Ta3Nb4Mo (P4/mmm) by r2SCAN meta-GGA -> E_above_hull 33 meV per atom, E_coh per atom 6.93 eV/atom, total density of states (TDOS) at E_F 1.19 per eV per atom, Sommerfeld constant without mass enhancement 22.32 mJ/(mol K²), mass density 11.85 g/cc, formation energy per atom including spin-orbit coupling -0.032 eV/atom
YPd2P2 (P4/nmm) by r2SCAN meta-GGA -> E_above_hull 114 meV per atom, E_coh per atom 4.77 eV/atom, total density of states (TDOS) at E_F 0.28 per eV per atom, Sommerfeld constant without mass enhancement 3.35 mJ/(mol K²), mass density 7.11 g/cc
IrBaN (P42/mmc, no. 131) by r2SCAN meta-GGA -> E_above_hull 47 meV per atom, E_coh per atom 5.31 eV/atom, total density of states (TDOS) at E_F 0.33 per eV per atom, Sommerfeld constant without mass enhancement 2.34 mJ/(mol K²), mass density 9.18 g/cc, formation energy per atom including spin-orbit coupling -0.646 eV/atom
tetragonal CeC2 (I4/mmm, no. 139) by r2SCAN meta-GGA -> E_above_hull 0.0 meV per atom, E_coh per atom 6.71 eV/atom, total density of states (TDOS) at E_F 0.66 per eV per atom, Sommerfeld constant without mass enhancement 4.65 mJ/(mol K²), mass density 5.87 g/cc; vs experiment: density 5.47 g/cm³
La2PdZrS5 (Cmc21) by r2SCAN meta-GGA -> E_above_hull 72 meV per atom, E_coh per atom 5.58 eV/atom, total density of states (TDOS) at E_F 0.06 per eV per atom, Sommerfeld constant without mass enhancement 1.26 mJ/(mol K²), mass density 5.43 g/cc
Y2PtIn3 (Pmm2) by r2SCAN meta-GGA -> E_above_hull 108 meV per atom, E_coh per atom 4.29 eV/atom, total density of states (TDOS) at E_F 0.50 per eV per atom, Sommerfeld constant without mass enhancement 7.08 mJ/(mol K²), mass density 8.28 g/cc, formation energy per atom including spin-orbit coupling -0.769 eV/atom
Y8FeIn3 (P63mc) by r2SCAN meta-GGA -> E_above_hull 4 meV per atom, E_coh per atom 4.10 eV/atom, total density of states (TDOS) at E_F 0.32 per eV per atom, Sommerfeld constant without mass enhancement 9.1 mJ/(mol K²), mass density 5.54 g/cc
Mg4CaSi2 (P42/mnm, no. 136) by r2SCAN meta-GGA -> E_above_hull 66 meV per atom, E_coh per atom 2.85 eV/atom, total density of states (TDOS) at E_F 0.31 per eV per atom, Sommerfeld constant without mass enhancement 5.18 mJ/(mol K²), mass density 2.12 g/cc
Pt6RhTa2 (C2/m, no. 12) by r2SCAN meta-GGA -> E_above_hull 35 meV per atom, E_coh per atom 6.82 eV/atom, total density of states (TDOS) at E_F 0.47 per eV per atom, Sommerfeld constant without mass enhancement 9.99 mJ/(mol K²), mass density 19.51 g/cc, formation energy per atom including spin-orbit coupling -0.646 eV/atom
Hg3SnH4 (P-1) by r2SCAN meta-GGA -> E_above_hull 102 meV per atom, E_coh per atom 1.65 eV/atom, total density of states (TDOS) at E_F 0.13 per eV per atom, Sommerfeld constant without mass enhancement 2.48 mJ/(mol K²), mass density 7.84 g/cc, formation energy per atom including spin-orbit coupling 0.106 eV/atom
PaCrSb2O8 (Cmmm, no. 65) by r²SCAN+U -> E_above_hull 205 meV per atom, total density of states (TDOS) at E_F 0.09 per eV per atom, Sommerfeld constant without mass enhancement 2.5 mJ/(mol K²), mass density 6.93 g/cc, formation energy per atom including spin-orbit coupling -2.259 eV/atom
Co2FeMgC (C2/m, no. 12) by r2SCAN meta-GGA -> E_above_hull 164 meV per atom, E_coh per atom 4.61 eV/atom, total density of states (TDOS) at E_F 0.33 per eV per atom, Sommerfeld constant without mass enhancement 3.85 mJ/(mol K²), mass density 6.16 g/cc
Pd6HfCa (P4/mmm, no. 123) by r2SCAN meta-GGA -> E_above_hull 7 meV per atom, E_coh per atom 4.86 eV/atom, total density of states (TDOS) at E_F 0.41 per eV per atom, Sommerfeld constant without mass enhancement 7.68 mJ/(mol K²), mass density 10.81 g/cc, formation energy per atom including spin-orbit coupling -0.724 eV/atom
CuPtPdNi (P4mm, no. 99) by r2SCAN meta-GGA -> E_above_hull 30 meV per atom, E_coh per atom 4.68 eV/atom, total density of states (TDOS) at E_F 0.76 per eV per atom, Sommerfeld constant without mass enhancement 7.12 mJ/(mol K²), mass density 13.32 g/cc, formation energy per atom including spin-orbit coupling -0.092 eV/atom
Ag2PdSc3 (P4/mmm, no. 123) by r2SCAN meta-GGA -> E_above_hull 3 meV per atom, E_coh per atom 4.13 eV/atom, total density of states (TDOS) at E_F 0.69 per eV per atom, Sommerfeld constant without mass enhancement 9.72 mJ/(mol K²), mass density 6.58 g/cc
Sc3Co2Sn4 (C2/m) by r2SCAN meta-GGA -> E_above_hull 58 meV per atom, E_coh per atom 4.26 eV/atom, total density of states (TDOS) at E_F 0.46 per eV per atom, Sommerfeld constant without mass enhancement 9.81 mJ/(mol K²), mass density 6.57 g/cc, formation energy per atom including spin-orbit coupling -0.417 eV/atom
AlGa4Fe (I4/mcm, no. 140) by r2SCAN meta-GGA -> E_above_hull 49 meV per atom, E_coh per atom 3.32 eV/atom, total density of states (TDOS) at E_F 0.33 per eV per atom, Sommerfeld constant without mass enhancement 4.68 mJ/(mol K²), mass density 6.34 g/cc
GaSc2C MAX phase by r2SCAN meta-GGA -> E_above_hull 70 meV per atom, E_coh per atom 5.25 eV/atom, total density of states (TDOS) at E_F 0.56 per eV per atom, Sommerfeld constant without mass enhancement 5.32 mJ/(mol K²), mass density 4.13 g/cc
Ca2MgRu2 (Immm) by r2SCAN meta-GGA -> E_above_hull 68 meV per atom, E_coh per atom 3.67 eV/atom, total density of states (TDOS) at E_F 0.32 per eV per atom, Sommerfeld constant without mass enhancement 3.75 mJ/(mol K²), mass density 4.66 g/cc
In2Zn2ScLa (P3m1, no. 156) by r2SCAN meta-GGA -> E_above_hull 4 meV per atom, E_coh per atom 3.15 eV/atom, total density of states (TDOS) at E_F 0.21 per eV per atom, Sommerfeld constant without mass enhancement 3.00 mJ/(mol K²), mass density 6.56 g/cc
PtCaAs (P-6m2, no. 187) by r2SCAN meta-GGA -> E_above_hull 19 meV per atom, E_coh per atom 4.68 eV/atom, total density of states (TDOS) at E_F 0.52 per eV per atom, Sommerfeld constant without mass enhancement 3.72 mJ/(mol K²), mass density 8.03 g/cc, formation energy per atom including spin-orbit coupling -1.115 eV/atom; vs experiment: PtCaAs (I41md): Sommerfeld coefficient 3.99 mJ/(mol K²) (from the normal-state heat capacity, on a polycrystal and a single crystal)
Sn2MgScLa (I-4m2, no. 119) by r2SCAN meta-GGA -> E_above_hull 64 meV per atom, E_coh per atom 3.91 eV/atom, total density of states (TDOS) at E_F 0.37 per eV per atom, Sommerfeld constant without mass enhancement 4.30 mJ/(mol K²), mass density 5.45 g/cc, formation energy per atom including spin-orbit coupling -0.674 eV/atom
SnPd2Ba5 (I4/mcm, no. 140) by r2SCAN meta-GGA -> E_above_hull 21 meV per atom, E_coh per atom 3.29 eV/atom, total density of states (TDOS) at E_F 0.79 per eV per atom, Sommerfeld constant without mass enhancement 14.80 mJ/(mol K²), mass density 5.58 g/cc, formation energy per atom including spin-orbit coupling -0.583 eV/atom
In2Sc6CO (Fm-3m, no. 225) by r2SCAN meta-GGA -> E_above_hull 0.0 meV per atom, E_coh per atom 5.19 eV/atom, total density of states (TDOS) at E_F 0.48 per eV per atom, Sommerfeld constant without mass enhancement 11.4 mJ/(mol K²), mass density 4.85 g/cc